Values from experiment

[experimental] Li3N (hexagonal alpha-Li3N, P6/mmm, 4 atoms per cell, X-ray diffraction): cell volume V = 44.7 Å³, or 11.17 Å³ per atom
[experimental] Rb2CrCl4 (I4/mmm, Z = 2, diffraction): cell volume V = 416.9 Å³, or 29.78 Å³ per atom
[experimental] LuH2ClO2 (P21/m, Z = 2, 140 K, diffraction): cell volume V = 137.5 Å³, or 11.46 Å³ per atom
[experimental] CdDy2S4 (spinel, Fd-3m, 56 atoms per cell): cell volume V = 1428 Å³, or 25.49 Å³ per atom
[experimental] PdAs2 (C2 (pyrite type), Pa-3, Z = 4): cell volume V = 212.8 Å³, or 17.73 Å³ per atom
[experimental] C9H6S2 (P-1, 34 atoms per cell, 90 K, diffraction): cell volume V = 390.4 Å³, or 11.48 Å³ per atom
[experimental] CrAgSe2 (R3m, hexagonal axes, Z = 3, 4 K, diffraction): cell volume V = 247.9 Å³, or 20.66 Å³ per atom
[experimental] C17H12BrF5N2 (P1, Z = 1, 293 K, diffraction): cell volume V = 410.8 Å³, or 11.10 Å³ per atom
[experimental] TlH2C3S (P-1, 28 atoms per cell, 298 K, diffraction): cell volume V = 404.9 Å³, or 14.46 Å³ per atom
[experimental] Ca5(PO4)3F (apatite, P63/m, 42 atoms per cell): cell volume V = 526.1 Å³, or 12.53 Å³ per atom
[experimental] ErCrH4C6NO6 (P212121, 76 atoms per cell, 298 K, diffraction): cell volume V = 879.1 Å³, or 11.57 Å³ per atom
[experimental] Ba3NiRu2O9 (6H perovskite, P63/mmc, Z = 2, 5 K, neutron powder diffraction): cell volume V = 399.2 Å³, or 13.31 Å³ per atom
[experimental] CaCrF6 (R-3, hexagonal axes, 24 atoms per cell, diffraction): cell volume V = 349 Å³, or 14.54 Å³ per atom
[experimental] KNiAsO4 (R-3, hexagonal axes, Z = 6, neutron powder diffraction): cell volume V = 616.2 Å³, or 14.67 Å³ per atom
[experimental] Co21Sb2B6 (Cr23C6 type (tau), Fm-3m, 116 atoms per cell): cell volume V = 1189 Å³, or 10.25 Å³ per atom
[experimental] MgBr2 (CdI2 type, P-3m1, 3 atoms per cell): cell volume V = 78.7 Å³, or 26.23 Å³ per atom